Simulation summary

YNiAl2 (space group Pnma) / DFT-r2SCAN / volume 17.6 Å³ per atom
MgAl3Ge3 (space group R-3) / DFT-r2SCAN / volume 20.9 Å³ per atom
La5Sn2O12 (space group C2/m) / SevenNet-0 (machine-learned potential) / volume 16.1 Å³ per atom
TiNb3Si8 (space group Cm) / DFT-r2SCAN / volume 14.8 Å³ per atom
Na2Zn2SbAs (space group P-4m2) / DFT-PBEsol / volume 22.3 Å³ per atom
Ca3CuN2O (space group P4/mmm), under uniaxial strain of +3% in the [001] direction / DFT-PBEsol / volume 14.8 Å³ per atom
Ca3SeC3 (space group P-6m2), under uniaxial strain of -1.5% in the [0001] direction / DFT-r2SCAN / volume 18.8 Å³ per atom
Bi12TiO20 (space group I23) / vdW-DF-cx / volume 15.8 Å³ per atom [observed: volume 16.09 Å³/atom (293 K, diffraction)]
CaZnAs (space group C2/m) / DFT-r2SCAN / volume 22.7 Å³ per atom
Co4Cu3 (space group I4/mmm), under uniaxial strain of -3% in the [100] direction / MEAM (force field) / volume 11.3 Å³ per atom
SrSeO4 (strontium selenate) (space group I41/amd) / DFT-r2SCAN / volume 15.5 Å³ per atom [observed: SrSeO4 (P21/c): volume 14.52 Å³/atom (diffraction)]
BaSrAgBi (space group F-43m), +3% biaxial strain in the (111) plane / HISS / volume 36.8 Å³ per atom
CrNiF6 (space group R-3), (0001) plane strained biaxially by -3% / DFT-PBEsol / volume 10.9 Å³ per atom
chalcopyrite magnesium germanium phosphide / DFT-HSE06 / volume 22.0 Å³ per atom
Y6C3Se2 (space group C2/m) / DFT-r2SCAN / volume 21.4 Å³ per atom
Ti4BN2 (space group Cmcm) / DFT-r2SCAN / volume 11.1 Å³ per atom